First-principles data

Li5Zn2N3 (space group R-3m)
functional: r2SCANh
net magnetic moment μ: 0.0 μB/atom

AsI3S24 (space group #160)
functional: r2SCAN+rVV10
single-crystal elastic constant C11: 25.9 GPa
single-crystal elastic constant C12: 8.9 GPa
single-crystal elastic constant C13: 6.1 GPa
single-crystal elastic constant C33: 14.9 GPa
single-crystal elastic constant C44: 6.0 GPa
single-crystal elastic constant C14: 0.9 GPa

film of BeTe (110) on Sc2O3 (110)
functional: r2SCAN+rVV10 with HSE06 band edges
VBO (BeTe relative to Sc2O3): 2.94 eV
CBO (BeTe relative to Sc2O3): -0.359 eV

PtAg3 (space group Pm-3m)
functional: HSE06 hybrid DFT
B0: 123 GPa

tetragonal CsPb2Br5 (space group I4/mcm)
functional: revTPSS
B0: 13 GPa
observed: bulk modulus 11.5 GPa (tetragonal layered, high-pressure diffraction)

FeSc2GaO6 (space group Pna21)
functional: r2SCAN+U
calculated density: 4.52 g cm⁻³

NaY2OsO6 (sodium yttrium osmium oxide) (space group #14)
functional: r2SCAN meta-GGA
effective mass of electrons: 6.50 m_0

alpha-ThSi2-type LaSi2 (space group #141)
functional: rev-vdW-DF2
volume: 22 Å^3/atom

Ba2Zn3AlGe4 (space group P-4m2)
functional: r2SCAN meta-GGA
intraband plasma frequency: 4.48 eV
r.m.s. Fermi speed: 9.88 ×10⁵ m/s
product of resistivity and mean free path: 27.4 ×10⁻¹⁶ Ω m²
smallest principal plasma frequency: 0.95 eV
Drude plasma energy (maximum over directions): 5.44 eV
ρλ product along the best axis: 18.9 ×10⁻¹⁶ Ω m²

C4H12O3P2 (space group #15)
functional: r2SCAN+rVV10
electron effective mass along b: 0.60 m_0
electron eff. mass (5° off the (100) normal): 0.61 m_0
effective mass mn* for electrons 5° away from the c axis: 0.67 m_0

amorphous Al50Si38Zr12 oxide
functional: r2SCAN+rVV10
remark: a learned potential made the glass; this method failed its lab check; its conductivities tend to be low
κAF(600 K): 1.19 W/m-K

PrHg (111) on top of BeO (0001)A
functional: r2SCAN+rVV10 with HSE06 band edges
remark: this method failed a lab check: a barrier's change between two metals on one substrate; 4f levels left out
barrier height ΦBn: 4.73 eV
barrier height ΦBp: 4.86 eV